First-principles data

crystal, symmetry, theory, remark, result, experimental value
AgBi2SnSe4, P2/m, r²SCAN+rVV10, -, energy above hull (E_hull) 101 meV/atom; cohesive energy of the solid 3.11 eV/atom; D(EF) 0.31 per eV per atom; bare Sommerfeld coefficient 5.76 mJ/(mol K²); density ρ 7.71 g/cc; spin-orbit-corrected formation energy per atom -0.271 eV/atom, -
LaPt4In, F-43m, DFT (r2SCAN), -, energy above hull (E_hull) 0.0 meV/atom; cohesive energy of the solid 5.74 eV/atom; D(EF) 0.47 per eV per atom; bare Sommerfeld coefficient 6.72 mJ/(mol K²); density ρ 15.05 g/cc; spin-orbit-corrected formation energy per atom -0.865 eV/atom, -
Ca3Cu2Zn2Bi4, P-3m1, r²SCAN+rVV10, -, energy above hull (E_hull) 86 meV/atom; cohesive energy of the solid 3.06 eV/atom; D(EF) 0.02 per eV per atom; bare Sommerfeld coefficient 0.6 mJ/(mol K²); density ρ 7.19 g/cc; spin-orbit-corrected formation energy per atom -0.450 eV/atom, -
Ca3NiGa3, C2/m, DFT (r2SCAN), -, energy above hull (E_hull) 36 meV/atom; cohesive energy of the solid 3.25 eV/atom; D(EF) 0.53 per eV per atom; bare Sommerfeld coefficient 8.75 mJ/(mol K²); density ρ 4.01 g/cc, -
VWMnCo9, R3m, DFT (r2SCAN), -, energy above hull (E_hull) 152 meV/atom; cohesive energy of the solid 4.79 eV/atom; D(EF) 0.75 per eV per atom; bare Sommerfeld coefficient 21.2 mJ/(mol K²); density ρ 9.97 g/cc; spin-orbit-corrected formation energy per atom 0.082 eV/atom, -
ThNi5, P6/mmm, DFT (r2SCAN), -, energy above hull (E_hull) 0.0 meV/atom; cohesive energy of the solid 5.23 eV/atom; D(EF) 0.78 per eV per atom; bare Sommerfeld coefficient 11.04 mJ/(mol K²); density ρ 10.6 g/cc; spin-orbit-corrected formation energy per atom -0.374 eV/atom, "Sommerfeld coefficient 38.28 mJ/(mol K²) (Haucke compound, polycrystal, low-temperature calorimetry), formation enthalpy -208.8 kJ/mol, or -0.3607 eV/atom (high-temperature direct synthesis calorimetry)"
K3Cu2NiBr9, P-3m1, r²SCAN+U+rVV10, -, energy above hull (E_hull) 56 meV/atom; D(EF) 0.25 per eV per atom; bare Sommerfeld coefficient 9.0 mJ/(mol K²); density ρ 4.30 g/cc, -
Y3Ag4Sn2Si2, Immm, DFT (r2SCAN), -, energy above hull (E_hull) 7 meV/atom; cohesive energy of the solid 4.16 eV/atom; D(EF) 0.23 per eV per atom; bare Sommerfeld coefficient 5.9 mJ/(mol K²); density ρ 7.04 g/cc; spin-orbit-corrected formation energy per atom -0.549 eV/atom, -
Ba6PtCuAu2, R3, DFT (r2SCAN), -, energy above hull (E_hull) 61 meV/atom; cohesive energy of the solid 3.36 eV/atom; D(EF) 0.63 per eV per atom; bare Sommerfeld coefficient 14.9 mJ/(mol K²); density ρ 5.76 g/cc; spin-orbit-corrected formation energy per atom -0.480 eV/atom, -
LaThNi2, P2_1/m, DFT (r2SCAN), -, energy above hull (E_hull) 0.0 meV/atom; cohesive energy of the solid 5.14 eV/atom; D(EF) 0.75 per eV per atom; bare Sommerfeld coefficient 7.12 mJ/(mol K²); density ρ 9.13 g/cc; spin-orbit-corrected formation energy per atom -0.364 eV/atom, -
TaNi2Rh, Amm2, DFT (r2SCAN), -, energy above hull (E_hull) 8 meV/atom; cohesive energy of the solid 6.12 eV/atom; D(EF) 0.31 per eV per atom; bare Sommerfeld coefficient 2.92 mJ/(mol K²); density ρ 12.93 g/cc; spin-orbit-corrected formation energy per atom -0.444 eV/atom, -
Pd4Ag, Immm, DFT (r2SCAN), -, energy above hull (E_hull) 17 meV/atom; cohesive energy of the solid 3.87 eV/atom; D(EF) 1.18 per eV per atom; bare Sommerfeld coefficient 13.85 mJ/(mol K²); density ρ 11.53 g/cc, -
Sc5IrAu2, Pbam, DFT (r2SCAN), -, energy above hull (E_hull) 19 meV/atom; cohesive energy of the solid 5.06 eV/atom; D(EF) 0.76 per eV per atom; bare Sommerfeld coefficient 14.24 mJ/(mol K²); density ρ 8.32 g/cc; spin-orbit-corrected formation energy per atom -0.819 eV/atom, -
Sc5Ni4Ir, P4/mmm, DFT (r2SCAN), -, energy above hull (E_hull) 11 meV/atom; cohesive energy of the solid 5.19 eV/atom; D(EF) 0.57 per eV per atom; bare Sommerfeld coefficient 13.3 mJ/(mol K²); density ρ 6.85 g/cc; spin-orbit-corrected formation energy per atom -0.595 eV/atom, -
Ac2Au3Al4Sn, P-4m2, DFT (r2SCAN), -, energy above hull (E_hull) 3 meV/atom; cohesive energy of the solid 4.23 eV/atom; D(EF) 0.34 per eV per atom; bare Sommerfeld coefficient 8.1 mJ/(mol K²); density ρ 9.42 g/cc; spin-orbit-corrected formation energy per atom -0.758 eV/atom, -
Pr2Ni2Sn, Immm, DFT (r2SCAN), 4f levels left out, energy above hull (E_hull) 48 meV/atom; D(EF) 0.67 per eV per atom; bare Sommerfeld coefficient 7.85 mJ/(mol K²); density ρ 7.90 g/cc; spin-orbit-corrected formation energy per atom -0.494 eV/atom, -
Th8In, I4/mmm, DFT (r2SCAN), -, energy above hull (E_hull) 48 meV/atom; cohesive energy of the solid 5.60 eV/atom; D(EF) 1.33 per eV per atom; bare Sommerfeld coefficient 28.26 mJ/(mol K²); density ρ 11.44 g/cc; spin-orbit-corrected formation energy per atom -0.041 eV/atom, -
Mg3RhSn3, P6_3/mmc, DFT (r2SCAN), -, energy above hull (E_hull) 105 meV/atom; cohesive energy of the solid 3.14 eV/atom; D(EF) 0.26 per eV per atom; bare Sommerfeld coefficient 4.34 mJ/(mol K²); density ρ 5.91 g/cc; spin-orbit-corrected formation energy per atom -0.233 eV/atom, -
TmCoSn, Pnma, DFT (r2SCAN), -, energy above hull (E_hull) 14 meV/atom; D(EF) 0.54 per eV per atom; bare Sommerfeld coefficient 3.84 mJ/(mol K²); density ρ 9.51 g/cc; net magnetisation without the 4f contribution 0.00 μB per formula unit; spin-orbit-corrected formation energy per atom -0.496 eV/atom, -
MgPd15Cu4, P4/mmm, DFT (r2SCAN), -, energy above hull (E_hull) 12 meV/atom; cohesive energy of the solid 4.08 eV/atom; D(EF) 1.06 per eV per atom; bare Sommerfeld coefficient 49.8 mJ/(mol K²); density ρ 10.86 g/cc, -
Tl4AgNp3O12, Im-3m, DFT (r2SCAN), -, energy above hull (E_hull) 35 meV/atom; cohesive energy of the solid 5.03 eV/atom; D(EF) 0.72 per eV per atom; bare Sommerfeld coefficient 34.0 mJ/(mol K²); density ρ 9.39 g/cc; spin-orbit-corrected formation energy per atom -2.113 eV/atom, -
Cs2TlF6, Fm-3m, DFT (r2SCAN), -, energy above hull (E_hull) 73 meV/atom; cohesive energy of the solid 3.20 eV/atom; D(EF) 0.84 per eV per atom; bare Sommerfeld coefficient 17.82 mJ/(mol K²); density ρ 5.02 g/cc; spin-orbit-corrected formation energy per atom -2.218 eV/atom, -
Lu2Co2Al, Immm, DFT (r2SCAN), -, energy above hull (E_hull) 0.0 meV/atom; cohesive energy of the solid 4.68 eV/atom; D(EF) 0.74 per eV per atom; bare Sommerfeld coefficient 8.70 mJ/(mol K²); density ρ 9.41 g/cc, -
Ca2Ni4CuGe3, P-4m2, DFT (r2SCAN), -, energy above hull (E_hull) 24 meV/atom; cohesive energy of the solid 4.27 eV/atom; D(EF) 0.59 per eV per atom; bare Sommerfeld coefficient 14.0 mJ/(mol K²); density ρ 6.26 g/cc, -